{"compound": "Ta4FeZn(101) slab", "space_group": "P4/mcc", "system": "3.9 Å thick film", "method": "HSE12", "calculated band gap [eV]": 0.00}
{"compound": "ZrRhGa", "space_group": "P-62m", "method": "DFT-r2SCAN", "plasma frequency [eV]": 3.17, "rms Fermi velocity [×10⁵ m/s]": 3.35, "resistivity times mean free path [×10⁻¹⁶ Ω m²]": 18.4, "lowest plasma frequency [eV]": 2.37, "highest plasma frequency [eV]": 4.34, "resistivity times mean free path along best axis [×10⁻¹⁶ Ω m²]": 11.2}
{"compound": "CoAgAl2", "space_group": "Fm-3m", "method": "DFT-r2SCAN", "calculated band gap [eV]": 0.00}
{"compound": "NbMo3", "space_group": "P4/mmm", "method": "MACE-MPA-0 (machine-learned potential)", "volume [Å³ per atom]": 16.3}
{"compound": "PbC2O4·2H2O", "space_group": "Pnma", "method": "r2SCAN+rVV10 shifted to the HSE06 gap", "onset of direct absorption at 1 per μm [eV]": 4.46, "calculated onset above band gap [eV]": 0.14, "onset of direct absorption at 10 per μm [eV]": 5.88, "direct absorption at 589 nm [per μm]": 0.00, "efficiency of an ideal solar cell 0.5 μm thick by direct absorption [%]": 0.0}
{"compound": "BaSrF2", "space_group": "R-3m", "method": "DFT-HSE06", "volume [Å³ per atom]": 28.7}
{"compound": "LaScAg", "space_group": "P4/nmm", "method": "DFT-r2SCAN", "width of hyperbolic range [eV]": 0.00, "mean interband ε2 from 800 to 2500 nm": 28}
{"compound": "KTmS2", "space_group": "R-3m", "method": "DFT-r2SCAN", "shear modulus [GPa]": 32.9, "Young's modulus [GPa]": 80.9, "Poisson ratio": 0.23, "density [g/cm³]": 4.52, "hydrostatic bulk modulus [GPa]": 49.6, "universal anisotropy index": 0.46}
{"compound": "Ni5AuIn9", "space_group": "P31m", "method": "DFT-r2SCAN", "density of states within about 0.4 eV of the Fermi level [states/eV per atom]": 0.285}
{"compound": "Sr5Mo2P7", "space_group": "P-1", "method": "r2SCAN+rVV10", "energy above hull [meV/atom]": 99, "cohesive energy [eV/atom]": 4.33, "density [g/cm³]": 3.77}
{"compound": "SmFe2Si2(116) slab", "space_group": "I4/mmm", "system": "NSP calculation", "method": "DFT-r2SCAN", "surface energy [J/m²]": 1.96}
{"compound": "Ba4PdAu2", "space_group": "C2/m", "method": "DFT-r2SCAN", "plasma frequency [eV]": 2.25, "rms Fermi velocity [×10⁵ m/s]": 3.69, "resistivity times mean free path [×10⁻¹⁶ Ω m²]": 38.1, "lowest plasma frequency [eV]": 1.98, "highest plasma frequency [eV]": 2.40, "resistivity times mean free path along best axis [×10⁻¹⁶ Ω m²]": 33.1}
{"compound": "Sc2TiIr5B2(211) slab", "space_group": "P4/mbm", "method": "DFT-r2SCAN", "surface energy [J/m²]": 2.37}
{"compound": "garnet-type Ca3In2Ge3O12", "method": "DFT-HSE06", "calculated least direct gap [eV]": 4.60, "calculated band gap with spin-orbit coupling [eV]": 4.60}
{"compound": "NiS2", "space_group": "P-3m1", "method": "BEEF-vdW", "volume [Å³ per atom]": 16.7, "experimental value": "NiS2 (Pa-3): volume 15.32 Å³/atom (295 K, diffraction)"}
{"compound": "Mg4Ru2CuAg", "space_group": "P4/mmm", "system": "(2,2) superlattice", "method": "DFT-HSE06", "calculated band gap [eV]": 0.00}
{"compound": "PdPtSb", "space_group": "Pnma", "method": "DFT-r2SCAN", "energy of formation [eV per atom]": -0.33}
{"compound": "non-crystalline Zr0.1818Al0.1818O0.6364", "system": "Ag substituting for Al (Ag_Al)", "method": "DFT-HSE06", "remark": "this method missed its lab check; a learned potential made the glass; only 3 of 6 sites gave a value", "standard deviation over sites of the vertical level above valence band (charge 0 to +1) [eV]": 0.23}
{"compound": "Ba2TiSnO6", "space_group": "Fm-3m", "method": "DFT-PBEsol", "lowest optical phonon at the zone centre (negative if imaginary) [cm⁻¹]": 120.2}
{"compound": "Cu2ZnSiS4", "space_group": "Pc", "system": "-1.5% biaxial strain in the (001) plane", "method": "MACE-MPA-0 (machine-learned potential)", "energy relative to the unstrained cell [meV/atom]": 3.472, "mean in-plane stress, positive in tension [GPa]": -2.006}
{"compound": "Zr3GeB4", "space_group": "P-6m2", "method": "DFT-r2SCAN", "net moment [μB per atom]": 0.00}
{"compound": "KNaIn2Br6", "space_group": "R3", "method": "r2SCAN+rVV10", "field gradient Vzz (K) [×10²¹ V/m²]": 1.18, "field gradient's asymmetry (K)": 0.00, "quadrupole coupling size (K) [MHz]": 1.71, "highest NQR line (K) [MHz]": 0.857, "field gradient Vzz (Na) [×10²¹ V/m²]": 0.104, "field gradient's asymmetry (Na)": 0.00}
{"compound": "Pr4CoSn8", "space_group": "Pmm2", "method": "DFT-r2SCAN", "remark": "4f moments left out", "net moment [μB per atom]": 0.00}
{"compound": "La2Ni2SnSiAs2", "space_group": "P4mm", "system": "+1% (001) biaxial strain, out-of-plane dimension fixed", "method": "DFT-HSE06", "density of states within about 0.2 eV of the Fermi level [states/eV per atom]": 0.457, "energy relative to the unstrained cell [meV/atom]": 2.474, "mean in-plane stress, positive in tension [GPa]": 1.900}